{"compound": "Y₄Pd₁₂In", "space_group": "Im-3m", "method": "r2SCAN", "energy above hull (E_hull) [meV per atom]": 23, "cohesive energy [eV/atom]": 4.85, "density of states at the Fermi energy [per eV per atom]": 0.17, "Sommerfeld parameter γ from the bare DOS at EF [mJ/(mol K²)]": 7.0, "theoretical density [g/cm3]": 9.47}
{"compound": "V4Ni2Rh3", "space_group": "C2/m", "method": "r2SCAN", "energy above hull (E_hull) [meV per atom]": 78, "cohesive energy [eV/atom]": 5.22, "density of states at the Fermi energy [per eV per atom]": 0.91, "Sommerfeld parameter γ from the bare DOS at EF [mJ/(mol K²)]": 19.26, "theoretical density [g/cm3]": 9.07}
{"compound": "Sn4SbAs5", "space_group": "I4/mmm", "method": "r2SCAN", "energy above hull (E_hull) [meV per atom]": 43, "cohesive energy [eV/atom]": 3.01, "density of states at the Fermi energy [per eV per atom]": 0.35, "Sommerfeld parameter γ from the bare DOS at EF [mJ/(mol K²)]": 8.2, "theoretical density [g/cm3]": 6.74, "E_form (SOC) [eV/atom]": -0.014}
{"compound": "theta-Al₂O₃", "observed": "Al2O3 (R-3c): standard entropy 50.9 J/(mol K) (298.15 K, evaluated compilation); Al2O3 (corundum, R-3c): heat capacity 78.6 J/(mol K) (300 K, DSC); Al2O3 (phase not stated): linear thermal expansion coefficient 8 10⁻⁶/K (approximate); Al2O3 (α-Al2O3 (trigonal), R-3c): Grüneisen parameter 1.286 (single crystal, 298 K, from Hill average bulk modulus, ultrasonic pulse)", "method": "PET-OMAD-S (machine-learned potential)", "directionally averaged linear coefficient of thermal expansion (CTE) at 300 K [ppm/K]": 5.034, "overall Grueneisen parameter (T = 300 K)": 0.974, "Cp at 300 K [J/(mol K)]": 81.50, "entropy at 298.15 K [J/(mol K)]": 59.65}
{"compound": "Nb₃VO₈", "space_group": "Cm", "method": "r2SCAN", "cohesive energy [eV/atom]": 6.66, "density of states at the Fermi energy [per eV per atom]": 0.19, "Sommerfeld parameter γ from the bare DOS at EF [mJ/(mol K²)]": 5.3, "theoretical density [g/cm3]": 4.80}
{"compound": "AuTa₂F₁₂", "space_group": "P-1", "method": "r2SCAN+rVV10", "constant-volume heat capacity at 50 K [J/(mol K)]": 94, "constant-volume heat capacity at 100 K [J/(mol K)]": 177, "constant-volume heat capacity at 200 K [J/(mol K)]": 264, "constant-volume heat capacity at 298 K [J/(mol K)]": 308, "constant-volume heat capacity at 600 K [J/(mol K)]": 354, "constant-volume heat capacity at 1000 K [J/(mol K)]": 366}
{"compound": "NbW", "space_group": "I41/amd", "method": "PBEsol+DMFT", "electronic heat capacity coefficient [mJ/(mol K²)]": 2.964}
{"compound": "Zn₅In₂S₈", "space_group": "I-4m2", "method": "r2SCAN", "constant-volume heat capacity at 50 K [J/(mol K)]": 99, "constant-volume heat capacity at 100 K [J/(mol K)]": 200, "constant-volume heat capacity at 200 K [J/(mol K)]": 304, "constant-volume heat capacity at 298 K [J/(mol K)]": 339, "constant-volume heat capacity at 600 K [J/(mol K)]": 364, "constant-volume heat capacity at 1000 K [J/(mol K)]": 370}
{"compound": "FePd2Cu5", "space_group": "Pbam", "method": "r2SCAN", "energy above hull (E_hull) [meV per atom]": 38, "cohesive energy [eV/atom]": 4.10, "density of states at the Fermi energy [per eV per atom]": 0.44, "Sommerfeld parameter γ from the bare DOS at EF [mJ/(mol K²)]": 8.24, "theoretical density [g/cm3]": 9.70}
{"compound": "Sc₈C₃O₃N", "space_group": "R-3m", "method": "r2SCAN", "energy above hull (E_hull) [meV per atom]": 17, "cohesive energy [eV/atom]": 6.56, "density of states at the Fermi energy [per eV per atom]": 0.19, "Sommerfeld parameter γ from the bare DOS at EF [mJ/(mol K²)]": 6.9, "theoretical density [g/cm3]": 3.99}
{"compound": "BaIn₄", "space_group": "P-1", "method": "r2SCAN", "energy above hull (E_hull) [meV per atom]": 39, "cohesive energy [eV/atom]": 2.80, "density of states at the Fermi energy [per eV per atom]": 0.29, "Sommerfeld parameter γ from the bare DOS at EF [mJ/(mol K²)]": 3.40, "theoretical density [g/cm3]": 6.62}
{"compound": "Ba₂Ir₂S₅", "space_group": "Pca2₁", "method": "PET-MAD, harmonic, on a structure that the potential relaxed and DFT didn't", "upper-to-lower edge frequency ratio of the lowest phonon band gap (machine-learning potential, 1 if no gap)": 1.02, "zero-point energy from a machine-learned potential [meV per atom]": 39.0, "MLIP vibrational entropy S_vib at 298 K [J/(mol K)]": 271.8}
{"compound": "TiSb₂", "space_group": "I4/mcm", "method": "r2SCAN", "constant-volume heat capacity at 50 K [J/(mol K)]": 24.6, "constant-volume heat capacity at 100 K [J/(mol K)]": 50.4, "constant-volume heat capacity at 200 K [J/(mol K)]": 66.9, "constant-volume heat capacity at 298 K [J/(mol K)]": 71.1, "constant-volume heat capacity at 600 K [J/(mol K)]": 73.8, "constant-volume heat capacity at 1000 K [J/(mol K)]": 74.4}
{"compound": "Li₄Cr₅Ti₃O₁₆", "space_group": "P2/m", "method": "r2SCAN+U, quasi-harmonic to first order, at constant pressure, with the electrons' part, if any", "CP (r²SCAN+U, T = 300 K) [J/(mol K)]": 524}
{"compound": "LaCrIrO6", "space_group": "P-31c", "method": "r2SCAN+U", "S_vib at 50 K [J/(mol K)]": 16.2, "S_vib at 100 K [J/(mol K)]": 50.4, "S_vib at 200 K [J/(mol K)]": 120.6, "S_vib at 298 K [J/(mol K)]": 181.8, "S_vib at 600 K [J/(mol K)]": 316.8, "S_vib at 1000 K [J/(mol K)]": 425.7}
{"compound": "AgAl with Bi substituted for 2 of the 10 Al atoms", "method": "r2SCAN", "remark": "it fails the test of stability", "(V_compound − V_elements)/V_elements [%]": 0.11, "enthalpy of formation from the elements [eV/atom]": 0.0836, "signed distance to the convex hull of competing phases (negative if stable) [eV/atom]": 0.1028}
{"compound": "Au₄BiSb₃", "space_group": "Pm-3m", "method": "r2SCAN", "energy above hull (E_hull) [meV per atom]": 38, "cohesive energy [eV/atom]": 2.95, "density of states at the Fermi energy [per eV per atom]": 0.49, "Sommerfeld parameter γ from the bare DOS at EF [mJ/(mol K²)]": 9.28, "theoretical density [g/cm3]": 11.9, "E_form (SOC) [eV/atom]": 0.017}
{"compound": "MgZn₃F₈", "space_group": "Cm", "method": "r2SCAN", "constant-volume heat capacity at 50 K [J/(mol K)]": 54, "constant-volume heat capacity at 100 K [J/(mol K)]": 131, "constant-volume heat capacity at 200 K [J/(mol K)]": 218, "constant-volume heat capacity at 298 K [J/(mol K)]": 256, "constant-volume heat capacity at 600 K [J/(mol K)]": 287, "constant-volume heat capacity at 1000 K [J/(mol K)]": 295}
{"compound": "Y₂CuGa₂", "space_group": "C2/m", "method": "r2SCAN", "energy above hull (E_hull) [meV per atom]": 16, "cohesive energy [eV/atom]": 4.20, "density of states at the Fermi energy [per eV per atom]": 0.44, "Sommerfeld parameter γ from the bare DOS at EF [mJ/(mol K²)]": 5.20, "theoretical density [g/cm3]": 6.07}
{"compound": "YAsSe", "space_group": "Pnma", "method": "r2SCAN", "constant-volume heat capacity at 50 K [J/(mol K)]": 23.1, "constant-volume heat capacity at 100 K [J/(mol K)]": 51.9, "constant-volume heat capacity at 200 K [J/(mol K)]": 67.8, "constant-volume heat capacity at 298 K [J/(mol K)]": 71.7, "constant-volume heat capacity at 600 K [J/(mol K)]": 74.1, "constant-volume heat capacity at 1000 K [J/(mol K)]": 74.4}
{"compound": "Pd₅Pb₃(s)", "method": "r2SCAN", "(V_compound − V_elements)/V_elements [%]": -9.77, "enthalpy of formation from the elements [kJ/mol]": -232.8, "signed distance to the convex hull of competing phases (negative if stable) [kJ/mol]": -4.56, "Young's modulus [GPa]": 82.4, "bulk modulus B [GPa]": 112, "elastic shear modulus [GPa]": 30}
{"compound": "Mo₂Si", "space_group": "I4/mcm", "method": "PBEsol+DMFT", "electronic heat capacity coefficient [mJ/(mol K²)]": 5.955}
{"compound": "CrNi", "space_group": "P4/mmm", "method": "r2SCAN", "energy above hull (E_hull) [meV per atom]": 3, "cohesive energy [eV/atom]": 4.07, "density of states at the Fermi energy [per eV per atom]": 0.80, "Sommerfeld parameter γ from the bare DOS at EF [mJ/(mol K²)]": 3.76, "theoretical density [g/cm3]": 7.89}
{"compound": "LaRu₂GeSi", "space_group": "I4mm", "method": "PBEsol+DMFT", "electronic heat capacity coefficient [mJ/(mol K²)]": 5.365}